{"compound": "zirconium ruthenium silicide ZrRuSi", "space_group": "Pnma", "method": "r²SCAN+SOC", "remark": "doubtful: it includes the strain energy of another functional's geometry", "enthalpy of formation [eV atom⁻¹]": -1.0}
{"compound": "gold bismuth telluride AuBiTe", "space_group": "C2/c", "method": "BEEF-vdW", "remark": "doubtful: it includes the strain energy of another functional's geometry", "enthalpy of formation [eV atom⁻¹]": -0.1}
{"compound": "PbBi₂Fe₂TiO₉", "space_group": "Cmm2", "method": "r²SCAN+U", "enthalpy of formation [eV atom⁻¹]": -1.9}
{"compound": "copper aluminum oxide Cu₂AlO₂", "space_group": "P-3m1", "method": "r2SCAN meta-GGA", "enthalpy of formation [eV atom⁻¹]": -1.7}
{"compound": "Sr₂NiSbO₆", "space_group": "C2/m", "method": "r²SCAN+U", "enthalpy of formation [eV atom⁻¹]": -2.2}
{"compound": "intermetallic PrNi", "space_group": "Cmcm", "method": "r2SCAN meta-GGA", "enthalpy of formation [eV atom⁻¹]": -0.2, "measured": "formation enthalpy = -56.2 kJ/mol, or -0.291 eV per atom (by direct synthesis calorimetry)"}
{"compound": "lead vanadium oxide PbV₂O₇", "space_group": "P-1", "method": "r²SCAN+U", "enthalpy of formation [eV atom⁻¹]": -1.9}
{"compound": "intermetallic MgTi₂In₄", "space_group": "I4/mmm", "method": "r2SCAN meta-GGA", "enthalpy of formation [eV atom⁻¹]": -0.1}
{"compound": "intermetallic MgMn₂Pd₃", "space_group": "P2/m", "method": "r2SCAN meta-GGA", "enthalpy of formation [eV atom⁻¹]": -0.6}
{"compound": "Rb2CdU3S8", "space_group": "R3m", "method": "r²SCAN+rVV10", "enthalpy of formation [eV atom⁻¹]": -1.6}
{"compound": "intermetallic CrNi₃", "space_group": "I4/mmm", "method": "PET-OMat-S (machine-learned potential)", "enthalpy of formation [eV atom⁻¹]": 0.0}
{"compound": "scandium aluminum silicide ScAlSi", "space_group": "Pnma", "method": "r2SCAN meta-GGA", "enthalpy of formation [eV atom⁻¹]": -0.6}